Calculated properties

CaMg5As4 (#164) was studied in SG4, where its reciprocal of the direction-averaged inverse hole effective mass equals 0.192 m_0.
Within r²SCAN, La3Ru2Ge4 (C2/m) is found to have a ⟨q_Bader⟩(La) of 1.45 e, a ⟨q_Bader⟩(Ru) of -0.74 e and a ⟨q_Bader⟩(Ge) of -0.71 e.
Within r²SCAN, ordered TiCuAl5.5Ga0.5 (#1) (near configuration) is found to have a density of states within about 0.4 eV of the Fermi energy of 0.316 states/eV per atom.
Within r²SCAN+rVV10 with HSE06 band edges, a Sn_Zn center in BaZnSnS4 (#43) (16b site (0.11, 0.12, 0.75), under growth conditions most favorable to the defect) (remark: further charges may be stable) is found to have a formation energy at the VBM for charge state +2 of -2.16 eV, a formation energy at the VBM for charge state +1 of -0.68 eV and a formation energy at the VBM for charge state 0 of 0.91 eV.
Within HSE06, on the structure from r²SCAN, GdCrO3 (Pnma) is found to have a HSE06 electronic dielectric constant of 4.76.
Within HSE, ordered Sc0.25In0.25Ga0.5N (#82) is found to have a calculated E_g (direct) of 3.131 eV.
In the lab, CaSiN2 (Pbca) shows an optical gap of 4.5 eV (at an unstated temperature, by diffuse reflectance). Within B3PW91, CaSiN2 (I-42d) is found to have a calculated E_g (direct) of 5.955 eV.
chalcopyrite ZnSnN2 (at a pressure of 7.5 GPa) was studied in GGA-PBEsol, where its lowest optical phonon frequency at Γ (imaginary shown as negative) equals 133.8 cm-1.
Within LAK, Mg5VO6 (#12) (remark: doubtful: it includes the strain energy of another functional's geometry) is found to have a ΔE_f of -2.90 eV atom⁻¹.
A neutral V_Si center in CrB-type SrSi (Si-rich) was studied in r²SCAN, where its energy of formation equals 1.83 eV.
Within r²SCAN, La3ZnAlS7 (#173) is found to have a magnitude of the Zn quadrupole coupling constant of 47.7 MHz, a max. NQR freq. (Zn) of 14.3 MHz, a V_zz(Al) of -0.42 ×10²¹ V/m², an electric field gradient asymmetry η at the aluminum nucleus of 0.00, a magnitude of the Al quadrupole coupling constant of 1.49 MHz and a max. NQR freq. (Al) of 0.448 MHz.
A neutral K_i center in KAgZrF6 (#149) (27-atom supercell, referenced to the pure elements) was studied in PET-OMat-S (machine-learned potential), where its energy of formation equals -1.96 eV.
Sc6As2PSe3 (#12) was studied in PET-MAD-S 1.6 (machine-learned potential), where its incompressibility equals 85 GPa.
Within r²SCAN, Hf3Ni7P4 (#12) is found to have a L* value of 75, an a* value of 0.00, a CIELAB b* (+ yellow, − blue) of 3 and a chroma in the CIE L*a*b* colour space of 3.
Within r²SCAN, the P_Si-B_Si complex in β-Si3N4 is found to have an ε(+/0) − E_v of -0.14 eV and an ε(0/2-) − E_v of 3.75 eV.
Within HSE, a N_O center in ordered Ge0.5Si0.5O2 (#152) (6c lattice site at (0.13, 0.72, 0.79) in reduced coordinates) is found to have an ε(+/0) − E_v of 1.35 eV, an E_c − ε(+/0) of 5.16 eV, an ε(0/-) − E_v of 3.55 eV and an E_c − ε(0/-) of 2.95 eV.
Within r²SCAN, CaMnFeC2 (I-4m2) is found to have a L* value of 67, an a* value of 4, a CIELAB b* (+ yellow, − blue) of 1 and a chroma in the CIE L*a*b* colour space of 4.
cubic SrMn7O12 was studied in r²SCAN+U, where its average on-site force constant of Sr equals 136 N/m, its average on-site force constant of Mn equals 295 N/m and its average on-site force constant of O equals 164 N/m.
LaMgCuAu (#216) was studied in r²SCAN, where its density of states at the Fermi level equals 0.89 per eV per atom.
the NiGeO3(11-20) surface (#148) (7.4 Å thick film) was studied in HSE03, where its conduction band minimum below the vacuum level equals 4.57 eV.
Mg3Ni6Ga2 (#229) was studied in r²SCAN, where its absorption cross section per unit volume of a small sphere in water from 400 to 700 nm equals 20 μm²/μm³ and its absorption cross section per unit volume of a small sphere in water from 700 to 1350 nm equals 4.5 μm²/μm³.
Within r²SCAN+rVV10, fcc Rh (100)/orthorhombic antiperovskite Ba3GeO (010) is found to have a shortest distance across the interface of 2.14 Å and an interfacial dipole of 2.77 eV.
An As_Zn center in ZnAs2O4 (#14) was studied in r²SCAN+rVV10 with HSE06 band edges (remark: further charges may be stable), where its emission FWHM at room temperature for hole capture in charge state 0 equals 0.74 eV.
Na2ZrBr6 (#162) was studied in r²SCAN+rVV10, where its V_zz(Na) equals 0.13 ×10²¹ V/m², its electric field gradient asymmetry η at the sodium nucleus equals 0.00, its magnitude of the Na quadrupole coupling constant equals 0.327 MHz, its max. NQR freq. (Na) equals 0.163 MHz, its V_zz(Zr) equals -0.24 ×10²¹ V/m² and its electric field gradient asymmetry η at the zirconium nucleus equals 0.00.
Within r²SCAN+rVV10, ordered Rb1.5Li0.5S (#72) is found to have a m_e*[100] of 0.32 m_0, an electron effective mass along b of 0.39 m_0 and an electron mass parallel to the c-axis of 0.46 m_0.
ScRuH (Pmma) was studied in r²SCAN, where its ⟨q_Bader⟩(Sc) equals 1.60 e, its ⟨q_Bader⟩(Ru) equals -1.14 e and its ⟨q_Bader⟩(H) equals -0.46 e.
the ordered InP0.8Sb0.2(010) surface (#44) (10.6 Å thick film) was studied in GGA-PBEsol, where its conduction band minimum below the vacuum level equals 4.23 eV.
Within Boltzmann equation in r²SCAN, K2SiAs2 (#72) is found to have a relative coherence contribution to the lattice thermal conductivity at room temperature (BTE, r2SCAN) of 6.92 %, an anisotropy factor κ_lat(max)/κ_lat(min) at room temperature from the BTE with the r2SCAN meta-GGA of 3.22, a lattice thermal conductivity along the least conductive direction at room temperature (BTE, r2SCAN) of 0.87 W/m·K, a mean phonon Γ/ω at room temperature (r2SCAN BTE) of 2.65 % and an isotropic average of the lattice thermal conductivity at room temperature at the r2SCAN level of 1.6 W/m·K.
Within r²SCAN, RbZn4As3 (P4/mmm) (at 300 K) is found to have a median group speed of heat-carrying modes in the direction of best heat conduction of 1.5 km/s and a median heat-carrier lifetime in the most thermally conductive direction of 5.3 ps.
Within r²SCAN+rVV10, Na2MoS4 (#11) is found to have a ΔE_f of -0.94 eV atom⁻¹.
Within r²SCAN, FePt12Cu3 (#123) is found to have a ⟨q_Bader⟩(Fe) of 1.07 e, a ⟨q_Bader⟩(Pt) of -0.21 e and a ⟨q_Bader⟩(Cu) of 0.50 e.
Ti2NiAs2 (P63/mmc) was studied in r²SCAN, where its V_zz(Ti) equals -0.88 ×10²¹ V/m², its electric field gradient asymmetry η at the titanium nucleus equals 0.00, its magnitude of the Ti quadrupole coupling constant equals 5.23 MHz, its max. NQR freq. (Ti) equals 1.12 MHz, its V_zz(Ni) equals -2.23 ×10²¹ V/m² and its electric field gradient asymmetry η at the nickel nucleus equals 0.00.